We ran r²SCAN+U on a neutral Mn vacancy in Mn4Ta2O9 (P-3c1) (site 4d at 1/3 2/3 0.3, Mn-rich) and found that its net moment change is 3 Bohr magnetons.

When Ba2LaInSe5 (Cmc21) is calculated with r²SCAN+rVV10, the bulk-to-shear modulus ratio is 1.86, the longitudinal acoustic velocity is 3.45 km/s, the shear-wave speed cs is 1.93 km/s, the Debye sound velocity vD is 2.15 km/s, the ΘD is 204 K and the lower limit of lattice thermal conductivity is 0.41 W/(m·K).

We ran r²SCAN+rVV10 on RbPbP (P3m1) and found that its ΔE(VB1–VB2) is 0.53 eV.

When a W₂C(101) (Pbcn)/Ti(101̄0) (P6₃/mmc) junction is calculated with r²SCAN+rVV10, the ideal work of separation (W_sep) is 5.69 J m⁻², the closest atomic contact across the interface is 1.98 Å and the contact potential is 0.31 eV.

When intermetallic HfTa₃Co₂ (Fmm2) is calculated with DFT-r2SCAN, the modulus of elasticity in shear is 60.3 GPa, the Young's modulus E is 165 GPa, the Poisson ratio is 0.37, the crystallographic density Dx is 14.7 g cm⁻³, the B is 210 GPa and the A^U is 0.54.

When calcium zinc tungsten oxide (Ca₂ZnWO₆) (C2/m) is calculated with DFT-r2SCAN, the formation energy relative to the convex hull is 40 meV per atom, the atomization energy per atom is 5.75 eV/atom, the crystallographic density Dx is 6.02 g cm⁻³ and the ΔHf (incl. SOC) is -2.678 eV/atom.

We ran r²SCAN+U shifted to the HSE06 gap on sodium vanadium oxide (NaV₃O₇) (C2) and found that its calculated optical absorption onset relative to Eg is 0.21 eV, its direct absorption onset at α = 10 μm⁻¹ is 2.59 eV, its direct absorption coefficient at 589 nm is 0.00 per μm and its ideal PCE at 0.5 μm absorber thickness (direct transitions only) is 13.1 %.

When TiNbSi₂P₂ (P4mm) is calculated with DFT-r2SCAN, the ε2^inter(0.5 eV) is 19, the ε2^inter(0.75 eV) is 17, the ε2^inter(1 eV) is 17, the ε2^inter(1.25 eV) is 17, the ε2^inter(1.5 eV) is 13 and the ε2^inter(2 eV) is 16.

We ran DFT-r2SCAN on intermetallic YCoAl₁₁ (C2/m) and found that its reflectivity at 450 nm is 70 %, its reflectivity at 550 nm is 70 %, its reflectivity at 633 nm is 72 % and its reflectivity at 650 nm is 72 %.

When LiCaSb (Pnma) is calculated with r²SCAN + spin-orbit coupling, the depth of the split-off band below the valence-band maximum is 0.62 eV, the valence-band spin-splitting energy is 0.00 meV, the coefficient α of the SOC-induced valence-band spin splitting is 0.00 eV Å, the conduction-band spin splitting Δc is 0.00 meV and the conduction-band spin-splitting coefficient α is 0.00 eV Å.

When Bi₂MoO₄(TeO₃)₂ (C2/c) is calculated with r²SCAN+rVV10, the magnitude of e²qQ/h at the Mo site is 5.36 MHz, the Mo NQR frequency ν_NQR (highest line) is 1.50 MHz, the Vzz(Te) is -49.4 ×10²¹ V/m² and the (Vxx − Vyy)/Vzz at the Te site is 0.08.

We ran r²SCAN+rVV10 on SrYTe2 (R-3m) and found that its Fermi-level density of states is 0.44 per eV per atom.

We ran r²SCAN+rVV10 with HSE06 band edges on SrIn₂O₄(100) (Pnma) grown on Li₂O(111) (Fm3̄m) and found that its valence band lineup (SrIn₂O₄ measured from Li₂O) is -0.741 eV and its conduction band lineup (SrIn₂O₄ measured from Li₂O) is -3.92 eV.

When V₂O₃F (Imma) (T = 600 K) is calculated with r²SCAN+U, the frequency ω at which the normalized cumulative κL of 100 nm grains reaches 50% is 140 1/cm and the frequency ω at which the normalized cumulative κL of 100 nm grains reaches 90% is 350 1/cm.

We ran r²SCAN+rVV10 on non-crystalline Se₀.₃₉Te₀.₂₉Ge₀.₂₂Sb₀.₁ (remark: a learned potential made the glass; its conductivities tend to be high) and found that its k_min(300 K) in the Cahill-Pohl model is 0.24 W/(m·K), its Cahill–Pohl κ_min(T → ∞) is 0.25 W/(m·K), its longitudinal speed of sound is 2.19 km/s and its shear wave velocity is 1.16 km/s.

When a (011̄2) slab of calcium copper fluoride (CaCu₂F₉) (P321) (top layer CuF₂, then F, from the bulk band edges) is calculated with DFT-r2SCAN (remark: The electron affinity lies outside the usual range, so it may be wrong), the E_vac − E_CBM is 9.0 eV.

We ran DFT-r2SCAN on intermetallic V₂Mn₃Ga₃ (Immm) and found that its formation energy per atom is -0.3 eV/atom.

We ran DFT-r2SCAN on intermetallic LaTaNbAu₂ (I4̄m2) and found that its mean nearest-neighbor separation is 2.884 Å, its lattice parameter a is 3.965 Å, its cell length c is 13.92 Å and its average Au-site bond length (5 nearest neighbors) is 2.856 Å.

We ran DFT-r2SCAN on intermetallic Mn₂Pt₅Sn (Pbam) and found that its avg. Bader vol. (Mn) is 10.1 Å^3, its avg. Bader vol. (Pt) is 18.2 Å^3 and its avg. Bader vol. (Sn) is 14.4 Å^3.

When intermetallic NiRh₆Ga₅ (Immm) is calculated with DFT-r2SCAN, the Ni 3d orbital occupancy per atom is 8.7, the nickel 3d band centre (filled states only, Fermi level at zero) is -2.24 eV, the Rh 4d orbital occupancy per atom is 8.4, the rhodium 4d band centre (filled states only, Fermi level at zero) is -2.97 eV, the Ga 4s orbital occupancy per atom is 1.0 and the gallium 4s band centre (filled states only, Fermi level at zero) is -8.00 eV.

When Cu₃HgMnSbO₆ (P1) (start: r²SCAN+U) is calculated with spin-polarised G₀W₀@r²SCAN+U (with r²SCAN+U's spin-orbit coupling added), the lowest unoccupied d level relative to the conduction band minimum from G₀W₀ on top of r²SCAN+U including spin-orbit coupling is 0.00 eV.

When intermetallic Sc₃Al (Immm) is calculated with DFT-r2SCAN, the maximum ρλ over the transport axes is 18.6 ×10⁻¹⁶ Ω m².

We ran r²SCAN+rVV10 on C₂H₈B₂F₆LiNO (Cmcm) and found that its maximum phonon frequency is 3726 1/cm, its highest longitudinal-optic mode frequency at the Brillouin zone centre is 3726 1/cm, its phonon band center is 979 1/cm, its Debye temp. (from avg. phonon frequency) is 1878 K, its max. phononic bandgap width is 1390 1/cm and its zero-point energy (ZPE) is 182.1 meV per atom.

We ran WC on divanadium pentoxide (Pmma) and found that its calculated band-gap energy is 0.0 eV. When V2O5 (orthorhombic layered (Pmmn)) is measured, the optical gap is 2.3 eV (single crystal, 300 K, transmission EELS).